Calculations on a free-standing 2D crystal of InSbSeTe2 (R3m) (1-layer-thick film) with MACE-MPA-0+D3(BJ) (machine-learned potential) yield a cleavage energy Ecl of 0.47 J m⁻².

With r2SCAN+rVV10, we obtain for lithium nickel phosphide (Li2NiP2) (Cmcm) a magnetization M of 0.00 Bohr magnetons per atom.

With a fit to the RPA's screening (on r2SCAN's bands), we obtain for CuHgPS4 (I-4) a screening parameter of 1.24 Å⁻¹.

Calculations on a free-standing 2D crystal of rhombohedral S2W (2 ML) with DFT (LDA) yield a cleavage energy Ecl of 0.19 J m⁻².

With hybrid DFT (HSE06), we obtain for Li3La3Bi4 intermetallic (I-43d) a theoretical Eg^dir of 0.58 eV.

With PBE+D3(BJ), we obtain for a (110) slab of zinc-blende ClCu (F-43m) (thickness t = 9.6 Å) (remark: doubtful: it includes the strain energy of another functional's geometry) a surface energy γ of 0.19 J m⁻².

Calculations on hafnium molybdenum tungsten carbide (HfMoWC2) (R3m) with MACE-MPA-0 (machine-learned potential) yield a K0 of 269 GPa.

Calculations on barium iron oxide (BaFe2O4) (Ama2) with a study of an altermagnet's splitting in HSE06 (with r2SCAN+U's k-mesh correction) yield a HSE06 mean altermagnetic band splitting of 0.020 eV.

Calculations on LuPd2Au intermetallic (I4/mmm) with DFT (r2SCAN) yield a heat of formation of -0.89 eV per atom.

Calculations on Y2CuP2I (R3m) with r2SCAN+rVV10 yield a magnetization M of 0.00 Bohr magnetons per atom.

Calculations on BrInSe (C2/m) with r2SCAN+rVV10 yield a volume per atom of 28.1 Å³ per atom.

With r2SCAN+rVV10, we obtain for Ag5Cl2PSe4 (Amm2) a volume per atom of 23.0 Å³ per atom.

Calculations on scandium indium aluminum oxide (ScIn2AlO6) (Cm) (+2% (010) biaxial strain) with HSE03 yield a theoretical minimum direct energy gap of 3.862 eV.

Calculations on a free-standing 2D crystal of platinum sulfide (PtS2) (P-3m1) (2 ML) with PET-MAD-S 1.6+D3(BJ) (machine-learned potential) yield a cleavage energy Ecl of 0.50 J m⁻².

With a test of r2SCAN+U's magnetic order (no splitting calculated), we obtain for FMnO3V (Cc) a HSE06 mean altermagnetic band splitting of 0.000 eV.

Calculations on CdSbS2Br (C2/m) with HSE06+D3 yield a heat of formation of -0.61 eV per atom.

Calculations on potassium chromium oxide (KCr2O4) (P21/m) with r2SCAN+rVV10 (remark: the magnetic order is undecided) yield a magnetization M of 0.71 Bohr magnetons per atom.

With r2SCAN+rVV10, we obtain for SbSe2Tl (P21/c) a crystal density of 6.64 g cm⁻³ and a cohesive energy (E_coh) of 2.99 eV per atom.

With DFT (r2SCAN), we obtain for barium indium niobium oxide (Ba2InNbO6) (Fm-3m) a crystal density of 6.70 g cm⁻³, an E_compound − E_competing phases of -75 meV/atom and a cohesive energy (E_coh) of 5.90 eV per atom.

With DFT (r2SCAN), we obtain for sodium tin arsenide (NaSn2As2) (R-3m) a volume per atom of 26.0 Å³ per atom. In the lab, it shows a volume of 25.55 Å³/atom (diffraction).

Calculations on half-Heusler NiSbSc (F-43m) (at 5 GPa) with PET-OMat-S (machine-learned potential) yield an isotropic average of the lattice thermal conductivity tensor at 300 K of 16.75 W/m·K and a mean κ_lat of the monoisotopic crystal at T = 300 K of 17.36 W/m·K. When NiSbSc (F-43m) at ambient pressure is measured, the thermal conductivity is 8.1 W/(m K) (295 K, measured total).

With DFT (PBE), we obtain for shandite-type Ni3Sn2S2 (R-3m) a heat of formation of -0.39 eV per atom.

With r2SCAN+rVV10, we obtain for F2HKMg (P-3m1) a crystal density of 2.73 g cm⁻³, an E_compound − E_competing phases of 9 meV/atom and a cohesive energy (E_coh) of 3.90 eV per atom.

Calculations on A15 IrV3 (Pm-3n) with DFT (PBE) yield a K0 of 239 GPa.